r²SCAN gives AgPt(CN)3 (Cc) a calculated density of 3.56 g/cm^3, an E$_{compound}$ − E$_{competing}$ phases of 321 meV atom⁻¹ and an E$_{coh}$ of 5.43 eV/atom.
r²SCAN predicts that Al5Si5C6N4 (P3m1) has an enthalpy of formation of -0.74 eV/atom.
r2SCAN+rVV10 gives CaHI (P4/nmm) an orientation-averaged dn/dp of 48.00 10⁻³ per GPa, a maximum stress-optic constant C of 35.51 per TPa, a maximum acousto-optic figure of merit M$_2$ for longitudinal waves of 187.86 10⁻¹⁵ s³/kg and a maximum Brillouin figure of merit n⁷p²/(ρv) of 632 10⁻⁹ m² s/kg.
r²SCAN predicts that LiCdInO3 (Imm2) has a magnetic moment per atom of 0.00 μB per atom.
HSE predicts that FeO$_2$Tl (No. 122) has an enthalpy of formation of -1.30 eV/atom.
HSE06 defect energies with PBEsol corrections predicts that CuAlO2, doped with 10^16.6 cm⁻³ Mg, grown at 880 °C with anion share 1 and copper share 1 has a log₁₀(solubility/cm⁻³) of 19.18 and a thermodynamic supersaturation of -0.611 eV.
PET-OMAD-S (machine-learned potential) gives ordered Ta$_{0.5}$Nb$_{0.5}$W (No. 47) (in the unit cell of TaW$_2$Mo) a lowest zone-center optical phonon frequency (negative if imaginary) of 132.8 cm⁻¹.
GGA-PBE predicts that face-centered cubic Au ((001) in-plane biaxial strain of +2%, no out-of-plane cell relaxation) has an ab-plane ρ × λ of 8.969 10⁻¹⁶ Ω m², a ρ$_0$ × λ (∥ c) of 9.002 10⁻¹⁶ Ω m², a ΔE vs. the undeformed cell of 11.58 meV atom⁻¹ and a half-trace of the in-plane stress tensor (compression negative) of 4.758 GPa.
r²SCAN predicts that BiPd$_5$ (No. 189) has a calculated density of 12.52 g/cm^3, an E$_{coh}$ of 3.99 eV/atom and a density of states at the Fermi level of 0.468 per eV per atom.
GGA-PBEsol predicts that Co$_2$CuNb (No. 123) (in the unit cell of NbCo$_2$Al) has an electronic density of states near the Fermi level (within about 0.2 eV) of 1.409 states/eV per atom, a Fermi-surface average of v$_F$ of 2.682 10⁵ m/s, a direction-averaged Drude plasma frequency of 5.537 eV, a basal-plane Drude plasma energy ħω_p of 5.637 eV, a ħω_p,c of 5.333 eV and a ⟨ρλ⟩ (orientational average) of 5.640 10⁻¹⁶ Ω m².
LAK predicts that ordered ZnS$_{0.5}$Te$_{0.5}$ (No. 160) (+2.25% (0001) biaxial strain) has a calculated E$_g$ of 1.04 eV. Measurements on unstrained ZnS0.5Te0.5 (alloy) find a band gap of 2.36 eV.
r2SCAN+U predicts that CeU2O6 (P-3m1) (remark: the magnetic order is undecided) has a largest local moment of 1.49 Bohr magnetons, a magnetization of 0.38 T, a spin polarization ratio at the Fermi energy (absolute value) of 100 % and an energy gain of the FM state over the most stable alternative spin configuration of 3 meV per magnetic atom.
HSE06+D3 predicts that OSeSiSrTe (No. 19) has a magnetic moment per atom of 0.00 μB per atom.
r²SCAN gives MoP$_2$ (No. 191) a calculated density of 6.315 g/cm^3, a mean nearest-neighbor separation of 2.482 Å, a length of lattice vector a of 4.059 Å, a unit-cell edge length c of 2.910 Å and a ⟨d$_{NN}$⟩ (P site, 3-fold coordination) of 2.343 Å.
r²SCAN gives Mg$_7$Sb$_7$Sm$_2$ (No. 164) a calculated density of 4.98 g/cm^3 and a density of states at the Fermi level of 0.238 per eV per atom.
r²SCAN gives NaLaS2 (Fd-3m) a magnetic moment per atom of 0.00 μB per atom.
r²SCAN predicts that CaGeNi (No. 62) has a calculated density of 4.79 g/cm^3, an E$_{coh}$ of 4.11 eV/atom and a density of states at the Fermi level of 0.46 per eV per atom.
r2SCAN+rVV10 with independent particles and HSE06's gap, at long wavelengths gives ScCl2F (Immm) an IPA birefringence Δn(0) in the static limit of 0.217 and a static refractive index in the independent-particle approximation of 1.76.
r²SCAN predicts that CsCuNaSb (No. 57) has a calculated density of 4.38 g/cm^3, an E$_{compound}$ − E$_{competing}$ phases of 89 meV atom⁻¹ and an E$_{coh}$ of 2.40 eV/atom.
PW91+SOC gives ordered Sc$_{0.5}$Ga$_{0.5}$N (No. 115) a cell volume per atom of 13.2 Å³/atom.
GGA-PBEsol predicts that B$_2$Fe (No. 62) ((010) in-plane biaxial strain of +2%, no out-of-plane cell relaxation) has a ΔE vs. the undeformed cell of 13.02 meV atom⁻¹ and a half-trace of the in-plane stress tensor (compression negative) of 14.30 GPa.
GGA-PBEsol gives beta-cristobalite-type GeO$_2$ (No. 122) (remark: doubtful) a mean nearest-neighbor separation of 1.754 Å and a ⟨d$_{NN}$⟩ (O site, 2-fold coordination) of 1.754 Å.
r²SCAN gives Nb$_3$RhSe$_6$ (No. 182) a calculated density of 7.13 g/cm^3, an E$_{coh}$ of 4.91 eV/atom and a density of states at the Fermi level of 0.45 per eV per atom.
r²SCAN predicts that antiperovskite InLu$_3$N (No. 221) has an enthalpy of formation of -1.12 eV/atom.
r2SCAN+D4, averaged at 300 K gives BiCdAsBr$_2$ (P3m1) an average hole effective mass of 0.72 mₑ.
MEAM (force field) gives rock-salt TiN (Fm-3m) (+2.4% uniaxial strain along [111]) a lowest zone-center optical phonon frequency (negative if imaginary) of 533.3 cm⁻¹.
GGA-PBE predicts that BrClCo (No. 25) has a largest local moment of 2.25 Bohr magnetons, a magnetization of 0.00 T and an energy gain of the FM state over the most stable alternative spin configuration of -58 meV per magnetic atom.
GGA-PBEsol predicts that lonsdaleite Ge (pressurized to 1.5 GPa) has a cell volume per atom of 22.3 Å³/atom. Measurements on Ge (Fd-3m) at ambient pressure find a volume of 22.63 Å³/atom (diffraction).
PET-OMat-S (machine-learned potential) gives tetragonal BaNi2As2 (I4/mmm) a cell volume per atom of 20.3 Å³/atom.
GGA-PBEsol gives In$_2$IrLi (No. 225) (remark: without LO-TO splitting) a top zone-centre optical mode of 330 cm⁻¹.
r²SCAN predicts that HfN$_3$Zr$_2$ (No. 166) has an enthalpy of formation of -1.94 eV/atom.
HSE (33% exact exchange) defect energies in mass action gives GaSb with 40% AlSb, doped with 10^19.33 cm⁻³ Ge, grown at 700 °C with anion share 0 and 10^−3 bar of hydrogen, annealed at 350 °C a log₁₀ of the valence-band hole concentration in cm⁻³ of 19.33, a log10 of the compensating charge density in cm⁻³ of 15.69 and a thermodynamic supersaturation of -0.339 eV.